Computed values

Q: What does DFT-r2SCAN give for orthorhombic MoFe₆Al₅ (Cmmm, no. 65)?
A: The states at the Fermi level is 0.55 per eV per atom.

Q: What does r2SCAN+D3(BJ) give for NaSnP (P63mc)?
A: The density is 3.851 g/cm³, the mean distance to the nearest neighbour is 2.702 Å, the lattice constant a is 3.880 Å, the lattice constant c is 11.42 Å and the mean distance from the P site to its 3 nearest neighbours is 2.596 Å.
In the lab, it shows a = 3.882, c = 11.68 Å (298 K, powder XRD).

Task: estimate the r2SCAN shifted to the HSE06 gap result for K3Ca2RuO6 (C2/m).
Answer: refractive index at long wavelengths 1.98, electronic permittivity 3.92, refractive index at 589 nm 2.06, birefringence at long wavelengths 0.064, birefringence at 589 nm 0.079 and Abbe number 14

Q: What does DFT-r2SCAN give for tetragonal SrRhPdSnSb (P4/nmm, no. 129)?
A: The volume is 22.5 Å³ per atom.

Q: What does r2SCAN with the coupling to phonons give for Zr₂InC MAX phase?
A: The Sommerfeld coefficient γ in r2SCAN, with any correction for spin-orbit coupling is 2.89 mJ/(mol K²).

Q: What does DFT-r2SCAN give for Ni2Rh3Ir (P4/mmm)?
A: The Neel temperature is 612 K, the mean field temperature is 984 K, the Curie Weiss temperature is 891 K and the magnon bandwidth is 1100 meV.

Task: estimate the DFT-r2SCAN result for monoclinic Mg₃Ga₃Al (C2/m, no. 12).
Answer: volume 19.4 Å³ per atom

Task: estimate the DFT-r2SCAN result for Cr2TiO5 (Cmcm).
Answer: volume 11.0 Å³ per atom

Q: What does DFT-r2SCAN give for monoclinic Cs₅AgF₆ (C2/m, no. 12)?
A: The energy above hull is 52 meV/atom, the cohesive energy is 3.50 eV/atom and the density is 4.83 g/cm³.

Task: estimate the r2SCAN's bands fitted to HSE06's (with spin-orbit coupling) result for tetragonal AuAlTe₂ (I4̄2d, no. 122) (temperature: 600, bands: hse06, carriers: holes, doping: 19).
Answer: band gap of the bands used, in HSE06 with spin-orbit coupling 1.26 eV

Q: What does DFT-PBEsol give for tetragonal Ca₂GeTe₂F₂ (P4̄m2, no. 115) (remark: without LO-TO splitting)?
A: The highest zone-center phonon is 289 cm⁻¹.

Q: What does r2SCAN+rVV10 give for orthorhombic MgCd₂S₃ (Imm2, no. 44)?
A: The formation energy is -1.07 eV per atom.